In0.3125Ga0.6875As0.5P0.5/InAsP (P fraction 0.75) heterostructure on a (110) InP substrate by HSE06 with spin–orbit coupling -> conduction band step from the first layer to the second layer 0.119 eV, valence band step from the second layer to the first layer 0.218 eV, theoretical band gap Eg of the first layer 0.777 eV, theoretical band gap Eg of the second layer 1.114 eV
tetragonal Rh7Co intermetallic (I4/mmm) by HSE06 -> DOS within ~0.4 eV of EF 0.742 states/eV per atom, highest spin moment of any atom 2.484 μ_B
cubic Mn2WGa intermetallic (Fm-3m) by r2SCAN -> ωp 3.57 eV, root mean square (RMS) electron velocity on the Fermi surface 4.18 ×10⁵ m/s, figure of merit ρ0λ 17.1 ×10⁻¹⁶ Ω m², charge-current spin polarization Pj 26 %
tetragonal YNbO4 (I41/a), Y vacancy by HSE06 (remark: further charges may be stable) -> (2+/+) charge transition level above the VBM 1.30 eV, (2+/+) charge transition level below the CBM 4.16 eV, (+/-) charge transition level above the VBM 1.35 eV, (+/-) charge transition level below the CBM 4.11 eV, (-/3-) charge transition level above the VBM 1.38 eV, (-/3-) charge transition level below the CBM 4.08 eV
Ba2SrO3 (Immm), Ba vacancy by r2SCAN with HSE06 band edges -> zero-phonon line for electron capture in charge state -1 2.85 eV, relaxation energy for electron capture in charge state -1 0.85 eV, mean phonon energy of the q → q − 1 electron-capture transition with q = -1 33 meV, lower bound on the HR factor for electron capture at charge -1 25.9, classical CC-diagram barrier to nonradiative electron trapping by a defect of charge -1 1.16 eV, PL peak position for radiative electron capture by the -1 charge state 1.99 eV
rhombohedral La8Ge3PTe4 (R-3m) by r2SCAN+rVV10 -> electron occupation of the 5d subshell per lanthanum atom 2.0, electron occupation of the 4f subshell per lanthanum atom 0.1, band center ε_4f − EF of occupied La states -1.76 eV, electron occupation of the 4s subshell per germanium atom 1.4, band center ε_4s − EF of occupied Ge states -7.48 eV, electron occupation of the 4p subshell per germanium atom 3.1
tetragonal Ru5ZnSi4 (ruthenium zinc silicide) (P4/mmm) by r2SCAN -> imaginary part of the interband dielectric function at 0.5 eV 34, imaginary part of the interband dielectric function at 0.75 eV 17, imaginary part of the interband dielectric function at 1 eV 30, imaginary part of the interband dielectric function at 1.25 eV 15, imaginary part of the interband dielectric function at 1.5 eV 12, imaginary part of the interband dielectric function at 2 eV 9.2
hexagonal Li3Sr2C6O6N6F (P63/m) by r2SCAN -> bulk-to-shear modulus ratio 2.20, vl 6.00 km s⁻¹, shear sound velocity 3.19 km s⁻¹, Debye-averaged speed of sound 3.57 km s⁻¹, Debye characteristic temperature 488 K, κ_min 1.5 W/(m K)
tetragonal Ag2Au9Sn intermetallic (P4/mmm) by r2SCAN -> imaginary part of the interband dielectric function at 3 eV 7.9, imaginary part of the interband dielectric function at 5 eV 4.8
BaSrZn (P4/mmm) by r2SCAN -> dNN(Sr–Zn) 3.41 Å, dNN(Ba–Zn) 3.46 Å
trigonal CdHgSSe (P3m1) by LDA -> minimum optical phonon frequency ω_min at the Γ point (imaginary modes negative) 18.15 cm-1
trigonal CrTi3S6 (chromium titanium sulfide) (P-31c) by r2SCAN -> N_3d(EF) of Cr in states/(eV·Cr atom) 0.50, N_3d(EF) of Ti in states/(eV·Ti atom) 0.99, N_3p(EF) of S in states/(eV·S atom) 0.095
rhombohedral Cs3(B12H12)Cl (R-3m), (10-11) surface plane, outermost layer half a plane of Cs2Cl, subsurface H by r2SCAN -> outward displacement of the outermost Cs atoms relative to the slab centre -0.30 Å, outward displacement of the outermost Cl atoms relative to the slab centre 0.09 Å
V5Mo2Rh (I4/mmm) by r2SCAN -> average net Bader charge per V atom 0.61 e, average net Bader charge per Mo atom -0.68 e, average net Bader charge per Rh atom -1.66 e
orthorhombic Ta3SiN (Cmcm), (130) surface plane by r2SCAN -> specific surface energy 1.57 J/m2
tetragonal MgY2ScC (magnesium yttrium scandium carbide) (P4/mmm) by PET-MAD-S 1.6 (machine-learned potential) -> average volume per atom 22.8 Å³ per atom
tetragonal Rb2ThI5Cl (I4mm) by r2SCAN+rVV10 -> dNN(Th–Cl) 2.63 Å, dNN(Th–I) 3.03 Å, dNN(Rb–I) 4.05 Å
cubic MnIr2Ge (manganese iridium germanide) (Fm-3m) by vdW-DF2 -> average volume per atom 15.6 Å³ per atom
Mg2SnSiAs4 (I-4), electrons by HSE06 with spin–orbit coupling -> max. power factor/τ (Seebeck magnitude ≥ 100 μV/K, T = 300 K) 9.2 ×10¹⁰ W/(m K² s), max. power factor/τ (Seebeck magnitude ≥ 100 μV/K, T = 600 K) 40 ×10¹⁰ W/(m K² s)
orthorhombic Bi2Fe4O9 (bismuth iron oxide) (Pbam) by vdW-DF-cx -> average volume per atom 13.2 Å³ per atom; vs experimental value: volume = 13.43 Å³/atom (diffraction)
TaN (11-20) (P-62m)/rhombohedral LiNbO3 (11-20) by r2SCAN+rVV10 -> d_min (film–substrate) 1.99 Å
Tl2ZrCl4IBr (Cm), +1.5% biaxial strain in the (001) plane by PBEsol -> average volume per atom 31.0 Å³ per atom
orthorhombic Fr2CuNbS4 (francium copper niobium sulfide) (Fddd) by r2SCAN+rVV10 -> Vzz at the Nb nucleus -5.49 ×10²¹ V/m², EFG asymmetry (Nb) 0.41, Nb quadrupolar coupling magnitude 42.5 MHz, highest-frequency Nb NQR line 6.98 MHz, Vzz at the S nucleus 3.78 ×10²¹ V/m², EFG asymmetry (S) 0.46
CrI2Cl (C2/m) by r2SCAN+U+rVV10 shifted to the HSE06 gap -> theoretical optical absorption onset relative to Eg 0.45 eV, photon energy hν at the 10 per micron onset of direct absorption 2.48 eV, direct optical absorption coefficient α at λ = 589 nm 0.25 per μm, ideal solar cell efficiency η (thickness L = 0.5 μm, direct absorption) 14.8 %